Sr2CoScO6 [C2/m] by HSE → calculated E_gap 0.77 eV
lithium calcium phosphate [P61, No. 169] by HSE → calculated E_gap 7.21 eV
KScSe2 [P3m1] by HSE → calculated E_gap 2.56 eV
GaAgSe2O8 [C2/m, No. 12], ε_[001] = +1.2%, uniaxial by HSE12s → calculated E_gap 3.74 eV
silicon by GW (G0W0 from r2SCAN) → calculated E_gap 1.32 eV; vs lab value: band gap = 1.12 eV (diamond cubic, 300 K, absorptance spectroscopy with Tauc analysis)
radium yttrium uranium oxide (Ra2YUO6) [I4/m, No. 87] by r2SCAN+U → calculated E_gap 2.84 eV
LaRbGe2Cl8 [P-1, No. 2] by HSE → calculated E_gap 4.46 eV
lithium magnesium silicide (Li2MgSi) [P-43m, No. 215] by HSE → calculated E_gap 0.50 eV
rubidium lithium antimonide (RbLi2Sb) [Fm-3m, No. 225] by HSE → calculated E_gap 1.70 eV
calcium copper germanide (CaCuGe) [Pnma, No. 62] by r²SCAN → calculated E_gap 0.00 eV
Ba4SbAsO [Cmcm, No. 63] by HSE → calculated E_gap 1.20 eV
InGa3Al3P7 [R3m], on the lattice of InGa3Al3As7 by GGA-PBEsol → calculated E_gap 0.67 eV
Pu2Cl5 [C2/c] by r2SCAN+rVV10 → calculated E_gap 0.17 eV
YInAl2O6 [Cm] by GGA-PBEsol → calculated E_gap 2.64 eV
TiTe3 [P21/m] by HSE → calculated E_gap 0.00 eV
C2H6IAs [Pbca] by HSE06+D3 → calculated E_gap 3.94 eV